Computed values

1. Ga2AlN3 (space group I-4m2): DFT (PBE) volume 11.7 Å³/atom
2. 3C-SiC, uniaxial strain ∥ [110]: -1.2%: MS2 volume 10.2 Å³/atom; vs experiment: unstrained SiC (F-43m): volume = 10.35 Å³/atom (diffraction)
3. Mg2NbN3 (space group Cc): r2SCAN meta-GGA volume 10.5 Å³/atom
4. BaNbAsO₅ (space group #62): r2SCAN meta-GGA volume 15.7 Å³/atom